First-principles data

SrFe2As2 (I4/mmm); PBE (remark: in its own antiferromagnetic order); net moment: 0.00 μB per atom
L12-ordered Cu₃Ag; r2SCAN; net moment: 0.00 μB per atom
Fe₂IrCo₂NiGa₂ (P4̄m2, no. 115); AM05+SOC; net moment: 1.06 μB per atom
Cs₂ReBr₂Cl₄ (I4/mmm, no. 139); r2SCAN+rVV10; net moment: 0.00 μB per atom
GaGeNbO₆ (P4₂nm, no. 102); HSE06; net moment: 0.00 μB per atom
CrRu₂Si (R3̄m, no. 166); r2SCAN; net moment: 0.00 μB per atom
TlMn3I8 (R-3m); r2SCAN+U+rVV10; net moment: 1.22 μB per atom
Li4Ni3Ti3O7(TeO6)(TeO3) (Cm); r2SCAN; net moment: 0.00 μB per atom
BiSbTe₃ (Pnma, no. 62); HSE06+D3; net moment: 0.00 μB per atom
GeN (Pnnm, no. 58); r2SCAN; net moment: 0.00 μB per atom
Rb2Pu3O8(TeO3)2 (P-1); r2SCAN+U; net moment: 0.29 μB per atom
Er₃ScS₆ (P2₁/m, no. 11); r2SCAN+rVV10 (remark: 4f moments left out); net moment: 0.00 μB per atom
MnSeTe, two-dimensional crystal, bilayer, 180° twist, Se on top of Se; rVV10; net moment: 0.97 μB per atom
KSr₂BiTi₄O₁₂ (P4mm, no. 99); r2SCAN; net moment: 0.00 μB per atom
MgP₂ (P4₃2₁2, no. 96); r2SCAN; net moment: 0.00 μB per atom
1T-PtS2 (P-3m1); optB86b-vdW; net moment: 0.00 μB per atom
NiZr₂S₄ (C2/m, no. 12); r2SCAN; net moment: 0.00 μB per atom
Na₄AlNH₄ (Imm2, no. 44); r2SCAN+rVV10; net moment: 0.00 μB per atom
Cr3Sn (Pm-3n), on the lattice of Cr3Al; HSE06; net moment: 0.00 μB per atom
MgCoRuGe (F4̄3m, no. 216); r2SCAN; net moment: 0.00 μB per atom
Ba₃Sr₂InAl₅ (P6̄m2, no. 187); r2SCAN; net moment: 0.05 μB per atom
Fe₂AlB₂ MAB phase, +3.6% [100] uniaxial strain; r2SCAN+SOC; net moment: 0.59 μB per atom [expt.: Fe2AlB2 (Cmmm): net moment = 0.48 μB/atom (at 2 K, by magnetometry, on a single crystal)]
Tl3GaF6 (Fm-3m); r2SCAN+rVV10; net moment: 0.00 μB per atom
Sc₂FePt (110) surface (P4/mmm, no. 123), t_film = 9.0 Å; HSE06; net moment: 0.53 μB per atom
O3-lithium chromium oxide, uniaxial ε_[0001] = +1.6%, ε⊥ = 0; PBEsol (remark: not the ground state); net moment: 0.75 μB per atom
Ca2FePdO6 (C2/m); r2SCAN+U; net moment: 0.00 μB per atom
ordered Mg₀.₈Hg₀.₂S (R3m, no. 160); HSE06; net moment: 0.00 μB per atom
Na₃Dy₄Cu₂₄ZnO₃₂ (I23, no. 197); r2SCAN+U (remark: 4f moments left out); net moment: 0.00 μB per atom
VPd₃ (Fmmm, no. 69), (001)-plane biaxial strain: -1%; PBEsol; net moment: 0.00 μB per atom
Ba8MgZn2 (C2/m); r2SCAN; net moment: 0.11 μB per atom
Al5Se8 (F-43m); r2SCAN; net moment: 0.00 μB per atom
ZnAl6Si2 (C2/m); r2SCAN+rVV10; net moment: 0.00 μB per atom